First-principles data

Crystal	Space group	System	Functional	Result	measured
hcp Sc	P63/mmc	-	DFT (PBEsol)	lowest optical phonon at the zone centre (negative if imaginary) 135.6 cm⁻¹; mean linear thermal expansion coefficient at 300 K 8.982 10⁻⁶/K; mean Grüneisen parameter at 300 K 0.881; heat capacity at constant pressure at 300 K 25.10 J/(mol K); entropy at 298.15 K 34.02 J/(mol K)	linear thermal expansion coefficient = 10.2 10⁻⁶/K (polycrystal, 295 K, CRC Handbook value), Grüneisen parameter = 1.16 (hcp (α), 298 K), heat capacity = 25.52 J/(mol K) (α, 298 K), standard entropy = 34.78 J/(mol K) (298 K)
Ni3Pb	Pm-3m	-	PET-OMAD-S (machine-learned potential)	lowest optical phonon at the zone centre (negative if imaginary) 106.2 cm⁻¹; mean linear thermal expansion coefficient at 300 K 12.31 10⁻⁶/K; mean Grüneisen parameter at 300 K 1.996; heat capacity at constant pressure at 300 K 97.32 J/(mol K); entropy at 298.15 K 142.92 J/(mol K)	-
TiS	P-6m2	-	PET-OMAD-S (machine-learned potential)	lowest optical phonon at the zone centre (negative if imaginary) 359.3 cm⁻¹; mean linear thermal expansion coefficient at 300 K 8.714 10⁻⁶/K; thermal expansion coefficient across the c axis at 300 K 9.192 10⁻⁶/K; thermal expansion coefficient along the c axis at 300 K 7.758 10⁻⁶/K; mean Grüneisen parameter at 300 K 1.486; heat capacity at constant pressure at 300 K 42.84 J/(mol K)	TiS (P63/mmc): heat capacity = 48.1 J/(mol K) (298.15 K)
pyrite-type RuS2	Pa-3	-	DFT (PBEsol)	lowest optical phonon at the zone centre (negative if imaginary) 178.8 cm⁻¹; mean linear thermal expansion coefficient at 300 K 5.951 10⁻⁶/K; mean Grüneisen parameter at 300 K 1.494; heat capacity at constant pressure at 300 K 62.19 J/(mol K); entropy at 298.15 K 55.77 J/(mol K)	heat capacity = 62.2 J/(mol K) (pyrite type, 298 K), standard entropy = 54.4 J/(mol K) (pyrite type, 298 K)
half-Heusler BiNiMg	F-43m	-	PET-OMAD-S (machine-learned potential)	lowest optical phonon at the zone centre (negative if imaginary) 157.5 cm⁻¹; mean linear thermal expansion coefficient at 300 K 14.13 10⁻⁶/K; mean Grüneisen parameter at 300 K 1.524; heat capacity at constant pressure at 300 K 72.36 J/(mol K); entropy at 298.15 K 106.77 J/(mol K)	-
γ-MoC	-	at 2.5 GPa	PET-OMAD-S (machine-learned potential)	lowest optical phonon at the zone centre (negative if imaginary) 590.0 cm⁻¹; mean linear thermal expansion coefficient at 300 K 4.478 10⁻⁶/K; thermal expansion coefficient across the c axis at 300 K 4.317 10⁻⁶/K; thermal expansion coefficient along the c axis at 300 K 4.800 10⁻⁶/K; mean Grüneisen parameter at 300 K 1.531; heat capacity at constant pressure at 300 K 35.44 J/(mol K)	MoC (hexagonal) at ambient pressure: linear thermal expansion coefficient = 5.76 10⁻⁶/K; MoC (phase not stated) at ambient pressure: linear thermal expansion coefficient = 5.67 10⁻⁶/K (298 to 1273 K), heat capacity = 8.99 cal/(mol K) (298 K)
rhombohedral BiTlTe2	R-3m	-	PET-OMAD-S (machine-learned potential)	lowest optical phonon at the zone centre (negative if imaginary) 48.63 cm⁻¹; mean linear thermal expansion coefficient at 300 K 19.26 10⁻⁶/K; mean Grüneisen parameter at 300 K 1.465; heat capacity at constant pressure at 300 K 101.24 J/(mol K); entropy at 298.15 K 220.32 J/(mol K)	-
D022 Al3Ti	I4/mmm	-	PET-OMAD-S (machine-learned potential)	lowest optical phonon at the zone centre (negative if imaginary) 200.6 cm⁻¹; mean linear thermal expansion coefficient at 300 K 13.33 10⁻⁶/K; thermal expansion coefficient across the c axis at 300 K 12.20 10⁻⁶/K; thermal expansion coefficient along the c axis at 300 K 15.59 10⁻⁶/K; mean Grüneisen parameter at 300 K 1.708; heat capacity at constant pressure at 300 K 89.96 J/(mol K)	linear thermal expansion coefficient = 14 10⁻⁶/K, linear thermal expansion coefficient = 10.65 10⁻⁶/K (293 to 1143 K), linear thermal expansion coefficient = 13.5 10⁻⁶/K, heat capacity = 90.48 J/(mol K) (powder, 298.15 K, adiabatic calorimetry)
OsSe2	Pa-3	-	DFT (PBEsol)	lowest optical phonon at the zone centre (negative if imaginary) 120.8 cm⁻¹; mean linear thermal expansion coefficient at 300 K 6.210 10⁻⁶/K; mean Grüneisen parameter at 300 K 1.549; heat capacity at constant pressure at 300 K 69.72 J/(mol K); entropy at 298.15 K 84.51 J/(mol K)	-
AlB2-type TiB2	P6/mmm	-	DFT (PBEsol)	lowest optical phonon at the zone centre (negative if imaginary) 525.5 cm⁻¹; mean linear thermal expansion coefficient at 300 K 4.660 10⁻⁶/K; thermal expansion coefficient across the c axis at 300 K 3.437 10⁻⁶/K; thermal expansion coefficient along the c axis at 300 K 7.107 10⁻⁶/K; mean Grüneisen parameter at 300 K 1.281; heat capacity at constant pressure at 300 K 43.74 J/(mol K)	linear thermal expansion coefficient = 8.28 10⁻⁶/K, linear thermal expansion coefficient = 6.6 10⁻⁶/K (hexagonal, in the basal plane, 298 to 1273 K), linear thermal expansion coefficient = 8.6 10⁻⁶/K (hexagonal, along c, 298 to 1273 K), heat capacity = 44.3 J/(mol K) (298 K)
fluorite-type Ga2Pt	Fm-3m	-	DFT (PBEsol)	lowest optical phonon at the zone centre (negative if imaginary) 166.1 cm⁻¹; mean linear thermal expansion coefficient at 300 K 10.14 10⁻⁶/K; mean Grüneisen parameter at 300 K 1.697; heat capacity at constant pressure at 300 K 73.92 J/(mol K); entropy at 298.15 K 118.80 J/(mol K)	-
tetragonal AlGa2P3	I-4m2	-	PET-OMAD-S (machine-learned potential)	lowest optical phonon at the zone centre (negative if imaginary) 91.37 cm⁻¹; mean linear thermal expansion coefficient at 300 K 4.161 10⁻⁶/K; mean Grüneisen parameter at 300 K 0.563; heat capacity at constant pressure at 300 K 129.54 J/(mol K); entropy at 298.15 K 151.74 J/(mol K)	-
L12 Rh3Nb	-	-	DFT (PBEsol)	lowest optical phonon at the zone centre (negative if imaginary) 156.7 cm⁻¹; mean linear thermal expansion coefficient at 300 K 7.332 10⁻⁶/K; mean Grüneisen parameter at 300 K 2.243; heat capacity at constant pressure at 300 K 96.72 J/(mol K); entropy at 298.15 K 121.84 J/(mol K)	-
LuPd2Sn	Fm-3m	-	PET-OMAD-S (machine-learned potential)	lowest optical phonon at the zone centre (negative if imaginary) 74.90 cm⁻¹; mean linear thermal expansion coefficient at 300 K 18.61 10⁻⁶/K; mean Grüneisen parameter at 300 K 3.003; heat capacity at constant pressure at 300 K 102.72 J/(mol K); entropy at 298.15 K 186.36 J/(mol K)	-
Lu	P63/mmc	at 0.5 GPa	DFT (PBEsol)	lowest optical phonon at the zone centre (negative if imaginary) 74.16 cm⁻¹; mean linear thermal expansion coefficient at 300 K 8.285 10⁻⁶/K; thermal expansion coefficient across the c axis at 300 K 5.267 10⁻⁶/K; thermal expansion coefficient along the c axis at 300 K 14.32 10⁻⁶/K; mean Grüneisen parameter at 300 K 0.837; heat capacity at constant pressure at 300 K 25.83 J/(mol K)	Lu (A3 (hP2), P63/mmc) at ambient pressure: linear thermal expansion coefficient = 20 10⁻⁶/K (single crystal, along c, 297 K); Lu (P63/mmc) at ambient pressure: linear thermal expansion coefficient = 9.9 10⁻⁶/K (polycrystal, 295 K, CRC Handbook value), linear thermal expansion coefficient = 4.8 10⁻⁶/K (in the basal plane, 295 K, CRC Handbook rare-earth table), heat capacity = 26.86 J/(mol K) (298.15 K); Lu (hcp, P63/mmc) at ambient pressure: Grüneisen parameter = 1.15
rutile-type SiO2	-	at 8 GPa	DFT (PBEsol)	lowest optical phonon at the zone centre (negative if imaginary) 206.7 cm⁻¹; mean linear thermal expansion coefficient at 300 K 3.382 10⁻⁶/K; thermal expansion coefficient across the c axis at 300 K 4.073 10⁻⁶/K; thermal expansion coefficient along the c axis at 300 K 2.000 10⁻⁶/K; mean Grüneisen parameter at 300 K 1.119; heat capacity at constant pressure at 300 K 41.19 J/(mol K)	SiO2 (stishovite, P42/mnm) at ambient pressure: linear thermal expansion coefficient = 8 10⁻⁶/K (along a, 291 to 773 K), linear thermal expansion coefficient = 4.1 10⁻⁶/K (along c, 298 to 673 K), Grüneisen parameter = 1.35 (298 K), heat capacity = 42.3 J/(mol K)